According to r2SCAN+rVV10, Rb₃Tl₃PbCl₈ in R3̄m has an average volume of rubidium atoms by Bader partitioning of 28.2 Å3, an average volume of thallium atoms by Bader partitioning of 33.0 Å3, an average volume of lead atoms by Bader partitioning of 24.2 Å3 and an average volume of chlorine atoms by Bader partitioning of 35.3 Å3.
According to DFT (r2SCAN), SrSbF5 in Pbcm has an average volume per atom of 15 Å^3/atom. In the lab, SrSbF5 (Pbcm) shows a volume of 15.55 Å³/atom (diffraction).
At the r2SCAN with HSE06 band edges level, Br_Se in OsSbSe in P2₁/c (remark: further charges may be stable) shows a ZPL position for hole capture by a center of charge 0 of 1.11 eV, a reorganisation energy λ for hole capture by a centre of charge 0 of 0.20 eV, a mean phonon energy Eph for capture of a hole by the 0 charge state of 22 meV and an emission peak energy for radiative hole capture in charge state 0 of 0.91 eV.
According to DFT (PBEsol), Cu2CaGeS2Te2 in P1 has a CBM effective mass of 1.04 m0.
At the r2SCAN+rVV10 level, amorphous Hf₀.₈₅Lu₀.₀₉Sr₀.₀₆O₀.₇₆N₀.₇₆ (remark: a learned potential made the glass; this method failed its lab check; its conductivities tend to be low) shows a kAF (T = 600 K) of 0.926 W/(m·K).
According to DFT-LDA, TlNa₄Cl₅ in Immm has a formation energy of -1.7 eV atom⁻¹.
At the r2SCAN+rVV10 level, Cd₂Ge₂As₃P in C2 shows a formation energy of -0.1 eV atom⁻¹.
According to r2SCAN+rVV10 with HSE06 band edges, the orthorhombic Cu₃Al(100)/orthorhombic Cs₂P₃(111) contact, lattice match 2 (remark: this method failed a lab check: a barrier's change between two metals on one substrate) has an n-type Schottky barrier of 0.805 eV and a p-type Schottky barrier of 0.584 eV.
According to r2SCAN+rVV10, Cs₂NaInI₆ in Fm3̄m has a density of states effective mass for electrons of 0.27 m0, an effective DOS Nc (T = 300 K) of 3.4e+18 per cm³, an energy separation to the next conduction band of 3.40 eV, a mh* of 1.3 m0, an effective hole mass for density of states calculations of 5.0 m0 and a VB effective density of states at 300 K of 2.8e+20 per cm³.
According to DFT (r2SCAN), Mg₃Pt₃CuZn₂ in P6̄2m has a product of resistivity and electron mean free path along the least favourable axis of 15.3 ×10⁻¹⁶ Ω m².
According to DFT (r2SCAN), Sc₅SeS₄ in R3̄m has a (1/ρ)(dρ/dT) at 300 K of 0.36 % per K, a ρ(77 K) of 8.3 μΩ cm, a ρ_wire (8 nm, 300 K, best of three axes) of 56 μΩ cm, a current-weighted MFP at 300 K of 2.4 nm, a Drude lifetime τD at T = 300 K of 4.0 fs and an electronic heat conductivity λe at 300 K by the Wiedemann–Franz–Lorenz law of 14 W/(m·K).
At the DFT (PBEsol) level, Ta₃Cu₂ in I4/mmm shows an electronic DOS in a window of about ±0.4 eV centered on the Fermi energy of 0.555 states/eV per atom, a VRH shear modulus G of 72.26 GPa, an E_VRH of 193.2 GPa, an elastic constant C11 of 256.8 GPa, an elastic constant C12 of 183.1 GPa and an elastic constant C13 of 149.2 GPa.